- α-platinic oxide (P63mc): DFT (r2SCAN) NLO coefficient d_powder 5.53 pm/V, max. d_SHG (all polarizations parallel) 6.58 pm/V, nonlinear optical Miller delta δ_M 0.019 pm/V
- TlCu(SO4)(OH) (P21/m): r2SCAN+rVV10 magnetic moment 0.00 μB/atom
- rubidium fluoroborate (Pnma): DFT (r2SCAN) mean Bader atomic volume of rubidium 25.1 Å³, mean Bader atomic volume of boron 1.0 Å³, mean Bader atomic volume of fluorine 15.9 Å³
- CdZnO2 (Pna21), (110) facet, top layer CdO, then CdO, from the bulk band edges: hybrid DFT (HSE06) surface electron affinity 4.67 eV
- V2MoRu3 (P4/mmm): DFT (r2SCAN) V 3d projected DOS at the Fermi level (states/eV per V atom) 1.32, Mo 4d projected DOS at the Fermi level (states/eV per Mo atom) 0.59, Ru 4d projected DOS at the Fermi level (states/eV per Ru atom) 0.55
- PdAl2F6 (Fm-3m), on the lattice of PdTl2F6: TASK computed energy gap 0.81 eV
- CaY2Se2S2 (P2/m): r2SCAN+rVV10 E_above_hull 38 meV/atom, cohesive energy (E_coh) 5.52 eV/atom, crystal density 3.91 g cm⁻³
- MnCo3Ge2 (P-3m1): DFT (r2SCAN) ρλ figure of merit along the worst transport axis 18.9 ×10⁻¹⁶ Ω m², spin polarization of the current 87 %
- TiPd5P (P4/mmm): DFT (r2SCAN) (remark: metallic, and in good metals electrons carry most of the heat) ratio of bulk to shear moduli (K/G) 3.03, longitudinal acoustic velocity 5.26 km s⁻¹, transverse speed of sound 2.52 km s⁻¹, v_m 2.83 km s⁻¹, Debye temperature 342 K, κ_L,min 0.94 W/(m·K)
- AgInTeSe (Cc): r2SCAN+rVV10 and r2SCAN Frohlich constant for electrons 0.157, electron polaron stabilization energy 3.4 meV, polaron effective mass m*_p (electron) 0.063 m_0, hole–LO-phonon Fröhlich coupling α_h 0.335, binding energy E_pol of a hole polaron 7.4 meV, effective LO phonon energy ħω_LO 22 meV
- HfAu2 (I4/mmm): LDA (VWN) density of states within about 0.2 eV of the Fermi energy 0.486 states/eV per atom, ⟨v_F⟩ 3.033 10⁵ m/s
- cadmium monoxide (Fm-3m): DFT (LDA) bulk modulus B_0 165 GPa [lab value: bulk modulus 147 GPa (powder, high-pressure X-ray diffraction)]
- rock-salt ThN (Fm-3m): HSEsol atomic volume 16.7 Å³/atom [lab value: volume 17.01 Å³/atom (diffraction)]
- CuZrF6·4H2O (P21/c): r2SCAN+rVV10 Cu atomic magnetic moment μ(Cu) 0.75 μ_B
- Nb3VMo4 (P4/mmm): PET-OMat-S (machine-learned potential) lowest optical-branch frequency at the BZ center (negative for an imaginary mode) 51.57 cm^-1
- Re3As7 (Im-3m): DFT (r2SCAN) TCR at room temperature 0.36 % per K, specific electrical resistance at 77 K 72 μΩ-cm, electrical resistivity ρ at room temperature of a 8 nm wire oriented along the most favourable of the three axes 480 μΩ-cm, current-weighted MFP at room temperature 0.96 nm, τ_Drude (300 K) 3.9 fs, κ_e (Wiedemann–Franz, 300 K) 1.7 W/(m·K)